r²SCAN run on tetragonal LaBi2O4Te (#123) finished: permittivity at 633 nm (ε1) = 4.2, permittivity at 633 nm (ε2) = 0.74
r²SCAN run on rhombohedral Ta7Fe6 (#166) finished: nearest neighbours (Fe–Fe) = 2.43 Å, nearest neighbours (Ta–Fe) = 2.58 Å, nearest neighbours (Ta–Ta) = 2.61 Å
r²SCAN run on orthorhombic Tl2PO3 (#61) finished: energy above hull = 35 meV/atom, cohesive energy = 4.32 eV/atom, density = 7.18 g/cm³, formation energy with spin-orbit coupling = -1.587 eV/atom
r²SCAN run on K2NiF4-type strontium orthotitanate finished: formation energy = -3.3 eV/atom; vs measured: formation enthalpy -2288 kJ/mol (298 K, Kubaschewski's thermochemical tables)
r²SCAN+U run on monoclinic UB4O8 (#15), for T = 600 K finished: lattice thermal conductivity within one 100 nm grain (a) = 4.1 W/(m K), lattice thermal conductivity within one 100 nm grain (b) = 5.7 W/(m K), lattice thermal conductivity within one 100 nm grain (c) = 5.5 W/(m K)
MACE-MPA-0 (machine-learned potential) run on tetragonal Ta3Nb3W4Mo2 (#139) finished: formation energy = -0.1 eV/atom
RPA+ on HSE06's orbitals run on zinc-blende ZnTe, migration of the gallium interstitial, q = +1 (remark: this method missed its lab check) finished: migration barrier (in all three dimensions) = 1.18 eV
r²SCAN run on tetragonal V4W5 (#139) finished: density of states within about 0.4 eV of the Fermi level = 0.809 states/eV per atom
r²SCAN run on hexagonal Zr2IrAl3 (#194) finished: mean interband ε2 from 800 to 2500 nm = 28
GGA-PBEsol run on orthorhombic SrCaMgAsSb (#36) finished: lowest optical phonon at the zone centre (negative if imaginary) = 56.20 cm⁻¹
vdW-DF2 run on RbBrCl2 (R-3m) finished: mean electron effective mass = 1.12 m_e
r²SCAN+U+rVV10 run on triclinic In2CrTiF8 (1-11) (#2), outermost layer a half-occupied layer of In2F2, subsurface F, F, F, CrTi, F, F, F and In2F2, from the bulk band edges finished: surface electron affinity = 3.3 eV
r²SCAN+U run on triclinic NbV2O6 (#1) finished: shear modulus = 72.6 GPa, Young's modulus = 187 GPa, Poisson ratio = 0.29, density = 4.69 g/cm³, hydrostatic bulk modulus = 147 GPa, universal anisotropy index = 0.50
r²SCAN run on orthorhombic CeNi (#63) finished: formation energy = -0.3 eV/atom; vs measured: formation enthalpy -60.6 kJ/mol, or -0.314 eV/atom (powder, high-temperature direct synthesis calorimetry)
HSE run on orthorhombic RhSn2 (#64), Rh 3d5/2 core level finished: binding energy from the Fermi level = 304.95 eV
PET-OMat-S (machine-learned potential) run on orthorhombic Ba2SrCdTe4 (#74), 46% unlike-species pairs, Imma ordering finished: volume = 39 Å³/atom